DFT (r2SCAN) predicts that Ga5RuNi4 [P4/mmm] has an interband ε_2 at 3 eV of 9.2 and an interband ε_2 at 5 eV of 10.
DFT (r2SCAN) gives Pd3NiLa3 [Imm2] an interband ε_2 at 0.5 eV of 61, an interband ε_2 at 0.75 eV of 39, an interband ε_2 at 1 eV of 23, an interband ε_2 at 1.25 eV of 21, an interband ε_2 at 1.5 eV of 23 and an interband ε_2 at 2 eV of 19.
r2SCAN+U and HSE06 predicts that Fe3Ni2P6TeO24 [R3] has an optical permittivity ε_opt of 3.44, an ε_0 − ε_∞ of 6.10, a real part of the refractive index of 1.85, a Δn of 0.023, an electronic zero-frequency reflectivity R(0) of 0.090 and an electronic polarizability of 46.7 Å³ per formula unit.
PET-OMAD-S (machine-learned potential) predicts that IrNaS2 [P63/mmc] has a bulk modulus of 76 GPa.
r2SCAN+rVV10 predicts that C12H18CdN2O6 [C2/c] has an average N Bader charge of -0.68 e, an average H Bader charge of 0.10 e, an average Cd Bader charge of 1.38 e, an average C Bader charge of 0.40 e and an average O Bader charge of -1.10 e.
DFT (r2SCAN) gives a chemically disordered alloy of Cr0.5Mo0.5Si2 [P6222] an average nearest-neighbor distance d(Mo–Si) of 2.58 angstrom and an average nearest-neighbor distance d(Cr–Si) of 2.54 angstrom.
SevenNet-l3i5 (machine-learned potential) predicts that Co5AlMo2 [Amm2] has a frequency of the lowest Γ-point optical mode (negative values denote imaginary frequencies) of 45.37 cm⁻¹.
hybrid DFT (HSE06) predicts that Mo4WNb3 [P4/mmm] has a frequency of the lowest Γ-point optical mode (negative values denote imaginary frequencies) of 59.77 cm⁻¹.
DFT (r2SCAN) gives Cu2YAs2O4Se2 [C2/m] a plasma energy of 1.74 eV, a root-mean-square Fermi velocity of 2.89 ×10⁵ m/s, a resistivity–mean free path product (ρλ) of 47.4 ×10⁻¹⁶ Ω m², a min. plasma freq. of 0.10 eV, a max. plasma freq. of 2.18 eV and a ρλ along the most favorable axis of 29.9 ×10⁻¹⁶ Ω m².
DFT (r2SCAN) predicts that ZnRb3Cs3F8 [R-3m] has a 5p orbital population per Cs atom (occupied states) of 5.9, a cesium 5p band centre (filled states only, valence band top at zero) of -5.98 eV, a 4p orbital population per Rb atom (occupied states) of 6.0, a rubidium 4p band centre (filled states only, valence band top at zero) of -8.23 eV, a 3d orbital population per Zn atom (occupied states) of 10 and a zinc 3d band centre (filled states only, valence band top at zero) of -2.54 eV.
r2SCAN+rVV10 gives monoclinic Y2SiO5(10-1) with a hexagonal Mg(10-11) overlayer (remark: this method failed a lab check: work of separation) a work of interfacial separation of 0.82 J m-2.
MACE-MPA-0 (machine-learned potential) predicts that Al2TiBa3O9 [P-3m1] has an average volume per atom of 13 A^3/atom.
DFT (r2SCAN) gives Al6Ag [R-3m] a density of electronic states at ε_F of 0.31 per eV per atom.
DFT (r2SCAN) predicts that the (110) Mn3BaO6 surface [C2/m] (BaO termination above 2 O) has a scalar surface stress ½ Tr f (positive if tensile) of 1.9 N/m.
r2SCAN with HSE06 band edges predicts that an In(Cd) center in ZnCdHg2S4 [I-42m] (in the growth that favours it most) has an E_f(q = +1, E_F = E_VBM) of -1.07 eV and an E_f(q = 0, E_F = E_VBM) of 0.29 eV.
DFT (r2SCAN) predicts that the Mössbauer signal from 193Ir nuclei in Ir5CrTi6 [Cmmm] has a site-averaged isomer shift δ_IS (rel. to Ir metal) of 1.48 mm/s.
DFT (r2SCAN) gives W2N [P63/mmc] (remark: without LO-TO splitting) a highest phonon wavenumber at q = 0 (without LO–TO splitting) of 575 cm⁻¹.
WC gives Y3Au2In [P4/mmm] a frequency of the lowest Γ-point optical mode (negative values denote imaginary frequencies) of 55.16 cm⁻¹.
Measurements on MgTe (P63mc) find a volume of 32.42 Å³/atom (diffraction). r2SCAN+rVV10 gives MgTe [F-43m] an average volume per atom of 33 A^3/atom.
In the lab, C52H32N6 (P-1) at ambient pressure shows a volume of 10.63 Å³/atom (295 K, diffraction). r2SCAN+D3(BJ) predicts that C52H32N6 [P-1] (at 1.5 GPa) (remark: doubtful: the cell isn't fully relaxed) has an average volume per atom of 9 A^3/atom.
rev-vdW-DF2 gives Se substituting for N (next to 4 Hf, 1 Nb and 1 Zr) in HfZr3NbN5 [I4mm] (1 in 25) a DOS near E_F (about ±0.4 eV) of 0.344 states/eV per atom.
DFT (r2SCAN) gives RuZrC [P-62m] a density of electronic states at ε_F of 0.45 per eV per atom.
r2SCAN+rVV10 predicts that hexagonal MnAs(10-10) with a hexagonal NiAs(10-11) overlayer has a work of interfacial separation of 1.86 J m-2, a smallest cross-interface atomic separation of 2.38 angstrom and a contact potential difference (CPD) of -0.283 eV.
r2SCAN+D3(BJ)-ATM gives a freestanding sheet of InSbSe3 [P3m1] (1 layer) a cleaving energy of 0.3 J m-2.
vdW-DF3-opt2 gives Sn3Pb3Se5S [Cm] a total magnetic moment per atom of 0.0 μ_B/atom.
Boltzmann equation in PET-MAD, on a structure that the potential relaxed and DFT didn't gives SiTeS [C2/m] (temperature: 300) a mean lattice thermal conductivity κ_L at 300 K (BTE, machine learning potential) of 1.77 W/m-K, a lattice thermal conductivity (LTC) along the highest-LTC direction, MLFF-based BTE, 300 K of 4.54 W/m-K, a lowest directional lattice thermal conductivity at 300 K from the Boltzmann transport equation with a machine-learning interatomic potential of 0.36 W/m-K, a ratio of maximum to minimum directional lattice thermal conductivity at 300 K from the Boltzmann transport equation with a machine learning interatomic potential of 12.44, a mean lattice contribution to the thermal conductivity at 300 K with all elements monoisotopic (Boltzmann equation, machine-learnt potential) of 1.87 W/m-K and a mean ratio of phonon linewidth to phonon frequency at 300 K from the Boltzmann equation with MLIP force constants of 3.93 %.
r2SCAN+rVV10 gives In2CuSe2S2 [C2] a density of electronic states at ε_F of 0.68 per eV per atom.
DFT (r2SCAN) predicts that TaAs [I41md] (+1.5% uniaxial strain along [001]) has an average volume per atom of 17 A^3/atom.
DFT (r2SCAN) predicts that MgLaSi [P4/nmm] has an unscreened intraband plasma energy of 2.10 eV, a minimum unscreened ħω_p over polarizations of 1.81 eV, a position of the lowest plasmon resonance of 13.06 eV, a solar absorptance α_s (opaque) of 51 %, a visible light transmittance of a 10 nm film of 19 % and a hyperbolic window width of 0.00 eV.
DFT (r2SCAN) predicts that AuPt2Mn [P4/mmm] has a plasma energy of 5.36 eV, a root-mean-square Fermi velocity of 6.58 ×10⁵ m/s, a resistivity–mean free path product (ρλ) of 12.9 ×10⁻¹⁶ Ω m², a min. plasma freq. of 5.14 eV, a max. plasma freq. of 5.46 eV and a ρλ along the most favorable axis of 12.0 ×10⁻¹⁶ Ω m².
PET-OMat-S (machine-learned potential) gives C54 TiSi2 [Fddd] (+0.75% shear strain between [100] and [001]) a strain energy per atom of 0.273 meV per atom and a shear stress τ of 0.796 GPa.
r2SCAN+rVV10 gives UAcCeS6 [P-31c] an average Ce Bader charge of 1.99 e, an average Ac Bader charge of 2.18 e, an average U Bader charge of 2.20 e and an average S Bader charge of -1.06 e.